Crystal & Space group & Case & Theory & Remark & Result & observed \\
\hline
PbSnCl4 & #2 & - & HSE06 & doubtful: it includes the strain energy of another functional's geometry & formation energy referenced to the P21/m phases of PbCl2 and SnCl2 3.371 meV per atom & - \\
AlSiSe3 & #162 & As_Se center & r2SCAN+rVV10 with HSE06 band edges & - & ZPL of the conduction-band-to-defect transition (initial charge state 0) 1.51 eV; relaxation energy for electron capture in charge state 0 0.54 eV; mean phonon energy Eph for capture of an electron by the 0 charge state 33 meV; Huang–Rhys factor S (lower bound, electron capture, q = 0) 16.3; classical barrier for nonradiative electron capture in the 0 charge state 0.43 eV; photoluminescence peak energy for radiative recombination of a conduction-band electron with the defect in charge state 0 0.96 eV & - \\
AlIr2TaCa & #119 & - & PBEsol + SOC & - & ρ (I ∥ a) at 300 K 47 uOhm cm; electrical resistivity along the c axis at 300 K 33 uOhm cm & - \\
ZrHf5Sr24O36 & #147 & - & r2SCAN & - & V/N 15.7 Å^3/atom & - \\
YbSe & #221 & - & PBEsol & - & V/N 22.2 Å^3/atom & YbSe (Fm-3m): volume = 26.09 Å³/atom (diffraction) \\
Zn5LaCa4 & #123 & - & r2SCAN & - & plasma frequency 4.57 eV; Fermi velocity vF (rms) 5.35 ×10⁵ m/s; resistivity–mean free path product (ρλ) 13.7 ×10⁻¹⁶ Ω m²; lowest plasma frequency ωp 4.00 eV; maximum Drude plasma frequency 4.83 eV; ρλ product along the best axis 12.2 ×10⁻¹⁶ Ω m² & - \\
Li2BaSbP & I4mm & - & PBEsol & - & lowest ω_opt(Γ) (< 0 if imaginary) 67.86 cm-1 & - \\
MgFe2Al9 & P6/mmm & - & r2SCAN & - & bulk modulus B0 77 GPa & - \\
TiZr3Am4O14 & #166 & - & r2SCAN shifted to the HSE06 gap & - & refractive index n (λ → ∞) 2.14; optical dielectric constant 4.58; refractive index at 589 nm 2.22; birefringence Δn at long wavelengths 0.010; birefringence at 589 nm 0.006; Abbe no. 16 & - \\
interface of β-Al0.75Ga1.25O3 with β-Ga2O3 (substrate: β-Al0.5Ga1.5O3(001)) & - & - & a dielectric-dependent hybrid + SOC & this method failed a lab check: barrier for holes & valence band offset (β-Al0.75Ga1.25O3 relative to β-Ga2O3) -0.052 eV & - \\
Ca2ZrRh3 & Cmmm & - & r2SCAN & - & position of the reflectivity dip 420 nm; reflectivity at the dip wavelength 37 % & - \\
VO2 & #2 & - & r2SCAN+U shifted to the HSE06 gap & - & refractive index n (λ → ∞) 2.33; optical dielectric constant 5.42; refractive index at 589 nm 2.52; birefringence Δn at long wavelengths 0.216; birefringence at 589 nm 0.262; direct absorption edge (α = 1 μm⁻¹) 2.49 eV & VO2 (P21/c): refractive index = 2.51 (at 630 nm), electronic permittivity = 9.7 \\
La3Zn7Ga4 & C2/m & - & r2SCAN & - & 5d orbital population per La atom (occupied states) 2.6; La 5d-band center vs. EF (occupied states) -2.39 eV; 4f orbital population per La atom (occupied states) 0.2; La 4f-band center vs. EF (occupied states) -1.52 eV; 3d orbital population per Zn atom (occupied states) 9.9; Zn 3d-band center vs. EF (occupied states) -7.47 eV & - \\
GaO & #44 & -1% axial strain in the [010] direction & GFN1-xTB (tight binding) & - & V/N 16.5 Å^3/atom & - \\
scheelite-type MoBaO4 & #88 & - & r2SCAN0 & - & optical dielectric constant 3.16 & - \\
Zr2GeN4 & #65 & - & r2SCAN & - & enthalpy of formation -1.21 eV/atom & - \\
GaCuPt2 & #123 & - & mBEEF & - & DOS near EF (about ±0.2 eV) 0.192 states/eV per atom & - \\
La2Zr2O7(110) covered by CoSi(110) & - & - & r2SCAN+rVV10 with HSE06 band edges & this method failed a lab check: a barrier's change between two metals on one substrate & Schottky barrier to the conduction band 1.64 eV; Schottky barrier to the valence band 3.91 eV & - \\
Ag6LaF12 & #148 & - & r2SCAN + SOC & - & orbital magnetic moment of silver with spins along c 0.098 μB; orbital moment per Ag atom (M ∥ a) 0.070 μB & - \\
SrSbAsO6 & #149 & temperature: 600 K & r2SCAN & - & intragranular κ_lat along the a axis (grain size 100 nm) 4.6 W/m·K; b-axis lattice thermal conductivity of a single 100 nm grain 4.6 W/m·K; c-axis lattice thermal conductivity of a single 100 nm grain 2.0 W/m·K & - \\
Bi4Au3Y3 & #220 & - & r2SCAN and r2SCAN+rVV10 & - & optical dielectric constant 29.8; ionic contribution to the dielectric constant 7.86; refractive index (RI) 5.46; birefringence 0.000; below-gap reflectance 0.477; electronic polarizability αe 55.0 Å³ per formula unit & - \\
InAu4MgSc2 & #166 & - & r2SCAN & - & 5p orbital population per In atom (occupied states) 2.8; In 5p-band center vs. EF (occupied states) -3.32 eV & - \\
C4H8BF4LiO & P21/c & - & r2SCAN + SOC & - & valence-band spin splitting Δv 0.00 meV; VB spin-splitting coefficient α 0.00 eV Å; conduction-band spin splitting 0.00 meV; conduction band spin splitting parameter αc 0.00 eV Å & - \\
ZrRb3S3 & #12 & - & r2SCAN+rVV10 & - & average Rb Bader charge 0.80 e; average Zr Bader charge 1.73 e; average S Bader charge -1.38 e & - \\